Crystal	Symmetry	System	Theory	Result	experiment
SiN2	No. 205	hole carriers	r2SCAN + SOC	thermoelectric power at 600 K and a carrier density of 1e+18 cm⁻³ 735 μV K⁻¹; thermoelectric power at 600 K and a carrier density of 1e+19 cm⁻³ 537 μV K⁻¹; thermoelectric power at 600 K and a carrier density of 1e+20 cm⁻³ 339 μV K⁻¹; thermoelectric power at 600 K and a carrier density of 1e+21 cm⁻³ 149 μV K⁻¹	-
Mn2O3F	No. 38	-	HSE06	calculated smallest direct gap 2.33 eV	-
NiPdPtAl	I-4m2	-	r2SCAN	ωp 5.03 eV; vF,rms 5.00 ×10⁵ m/s; figure of merit ρ0λ 12.3 ×10⁻¹⁶ Ω m²; plasma frequency along the direction where it is lowest 4.46 eV; ħω_p (max) 5.28 eV; resistivity–mean free path product along the best axis 11.3 ×10⁻¹⁶ Ω m²	-
Rb2KIrH6	No. 225	-	r2SCAN	slope of Eg versus pressure 106 meV/GPa; calculated dE_g/d ln V -2.90 eV; calculated rate of change of the minimum vertical gap with the natural logarithm of volume -3.13 eV; K 27.4 GPa	-
C7H7ClO4	No. 2	-	r2SCAN+rVV10	electric field gradient Vzz at Cl 35.4 ×10²¹ V/m²; asymmetry parameter of the electric field gradient at Cl 0.07; absolute value of eQV_zz/h at the chlorine nucleus 70.0 MHz; highest ν_NQR(Cl) 35.0 MHz	-
Rb2CdPb	Cmcm	-	SevenNet-l3i5 (machine-learned potential)	ΔEf -0.17 eV per atom	-
Ba7I2Br12	P-6	-	r2SCAN+rVV10	ΔEf -2.48 eV per atom	-
ThCr2Si2C	P4/mmm	(113) surface	PBEsol	WF 4.14 eV	-
V4W	No. 166	-	PBEsol+DMFT	highest long-lived on-site d-electron moment in the paramagnetic (PM) phase 0.312 μB; largest instantaneous d-electron local moment 1.904 μB; mass enhancement factor 1.291	-
Fe5Pt4Pd (110) surface	No. 123	t_film = 5.7 Å	HSE06	magnetic moment per atom 1.90 μB/atom	-
CdBiS2Cl	C2/m	(110) surface, 11.3 Å film	r2SCAN+D3(BJ)	surface energy γ 0.48 J m⁻²	-
Fr3Rb2IO6	C2/m	-	r2SCAN	[101] hole mass 2.4 m_0; [10−1] hole mass 18 m_0	-
BaLuCo4O7	No. 33	-	r2SCAN+U	DOS effective mass md* of the conduction band 9.3 m_0; electron effective density of states (Nc) at room temperature 7.1e+20 per cm³; spacing of the two lowest conduction bands in the spin channel of the CBM 0.00 eV; E_CBM(opposite spin) − E_CBM 1.78 eV; hole effective mass 13 m_0; density-of-states mass md* for holes 8.2 m_0	-
Heusler ZrPd2Al	-	-	EAM (force field)	lowest optical phonon frequency at Γ (imaginary shown as negative) 122.6 cm^-1	-
PdInSn2	P21/m	-	r2SCAN	electric field gradient Vzz at Pd -1.33 ×10²¹ V/m²; asymmetry parameter of the electric field gradient at Pd 0.74; absolute value of eQV_zz/h at the palladium nucleus 21.3 MHz; highest ν_NQR(Pd) 5.87 MHz; electric field gradient Vzz at In -8.94 ×10²¹ V/m²; asymmetry parameter of the electric field gradient at In 0.97	-
InHfS2	No. 166	-	r2SCAN	maximum ρλ over the transport axes 78.2 ×10⁻¹⁶ Ω m²	-
lithium cobalt arsenate (LiCoAsO4)	No. 11	-	HSE06	largest sphere-integrated Co moment magnitude 2.63 μB	-
SrIrGa3	No. 63	-	r2SCAN	Ir 5d orbital occupancy per atom 8.2; EF-referenced center of mass of the occupied Ir 5d partial DOS -2.41 eV; Ga 4s orbital occupancy per atom 1.2; EF-referenced center of mass of the occupied Ga 4s partial DOS -6.25 eV; Ga 4p orbital occupancy per atom 2.2; EF-referenced center of mass of the occupied Ga 4p partial DOS -3.02 eV	-
ZnSnP2(110)/ZnSe(110) interface	-	-	r2SCAN+rVV10	ideal work of separation 1.44 J m⁻²; minimum atom–atom separation across the interface 2.31 angstrom; interfacial dipole step Δ_dip -0.02 eV	-
tetragonal antiperovskite Li2HOCl	-	freestanding sheet, thickness 1 layer	r2SCAN+D3(BJ)	cleavage energy 0.79 J m⁻²	-
TlScGeCl6	No. 149	-	r2SCAN+rVV10	distance to the convex hull 41 meV/atom; cohesive energy of the solid 3.74 eV per atom; volumetric mass density 3.40 g/cm3; heat of formation with spin-orbit effects included -1.664 eV per atom	-
ScCuBeP2	No. 156	-	r2SCAN	DOS at EF 0.051 per eV per atom	-
Pt5AuZn4	P4/mmm	-	r2SCAN	elastic tensor component C11 304 GPa; elastic tensor component C12 122 GPa; elastic tensor component C13 179 GPa; elastic tensor component C33 225 GPa; elastic tensor component C44 76.3 GPa; elastic tensor component C66 54.3 GPa	-
AgAsSe2	No. 166	-	PBEsol	unit-cell edge length a 3.865 angstrom; length of lattice vector c 19.063 angstrom	a = 3.915, c = 20.376 Å (diffraction)